Simulation summary

| compound | symmetry | case | functional | remark | result | lab value |
|---|---|---|---|---|---|---|
| Pd3 S8 Ta2 | #55 | temp. 600 K | r2SCAN | - | median speed (heat carriers along the worst direction) 1.3 km/s; median lifetime (heat carriers along the worst direction) 37 ps | - |
| amorphous Si0.52B0.25Zr0.23Ox | - | - | r2SCAN+rVV10 | a learned potential made the glass | density 2.89 g/cm³ | - |
| NiAsSe | P21/c | - | r2SCAN | - | quadrupole coupling size (As) 147 MHz; highest NQR line (As) 74.5 MHz; field gradient Vzz (Se) 13.4 ×10²¹ V/m²; field gradient's asymmetry (Se) 0.67 | - |
| ReCoIn | I4mm | - | MACE-MPA-0 (machine-learned potential) | - | bulk modulus 158 GPa | - |
| double perovskite Ca2CoTeO6 | - | temp. 600 K | r2SCAN+U | - | cubic forces at classical thermal displacements percent of harmonic 20; four phonon percent of heat carrying phonons scattering 15; tunnelling percent of conductivity 24 | - |
| ordered Mg0.25Zn0.75Te | #121 | - | r2SCANh | - | calculated band gap 2.5 eV | Mg0.25Zn0.75Te (alloy, F-43m): band gap 2.4 eV (UV-vis-NIR transmittance) |
| C12H7Br2N | #4 | - | r2SCAN+rVV10 | - | energy above hull 238 meV/atom; cohesive energy 5.28 eV/atom; density 2.16 g/cm³ | - |
| ordered W0.5Mo0.5O3 | #38 | - | r2SCAN | - | strongest Raman line 860 cm-1; strongest Raman line percent of area 34; strongest Raman line efficiency 1700 ×10⁻⁹ per cm per sr; total Raman efficiency 5000 ×10⁻⁹ per cm per sr; mean electronic permittivity 5.11 | - |